Q: What does r2SCAN+rVV10 give for defect chalcopyrite zinc indium telluride?
A: The compression modulus is 32 GPa.

Task: estimate the r2SCAN result for Sc5NiAl4 (P4/mmm).
Answer: compression modulus 87 GPa

Q: What does r2SCAN give for rock-salt YS (Fm-3m)?
A: The compression modulus is 100 GPa.
When YS (Fm-3m) is measured, the bulk modulus is 93 GPa (powder, high-pressure energy-dispersive XRD).

Q: What does r2SCAN+rVV10 give for Ag2SiTe3 (Cc)?
A: The compression modulus is 38 GPa.

Q: What does r2SCAN give for PtSn2 (Pnnm)?
A: The compression modulus is 88 GPa.

Q: What does r2SCAN give for Bi2Te2O5(TeO3)2 (P21/c)?
A: The compression modulus is 40 GPa.

Task: estimate the r2SCAN result for MnPd8Pt2 (C2/m).
Answer: compression modulus 190 GPa

Task: estimate the r2SCAN+U result for AgCoScF6 (P-31c).
Answer: compression modulus 52 GPa

Task: estimate the r2SCAN result for CuCd2GaS4 (Cm).
Answer: compression modulus 64 GPa

Task: estimate the PBEsol result for La2Rh4NiPtB2 (I4/mmm).
Answer: compression modulus 181 GPa

Task: estimate the r2SCAN result for Ti3CS (Cmcm).
Answer: compression modulus 174 GPa

Q: What does r2SCAN+U give for Cs2Ni2W3O12 (P213)?
A: The compression modulus is 50 GPa.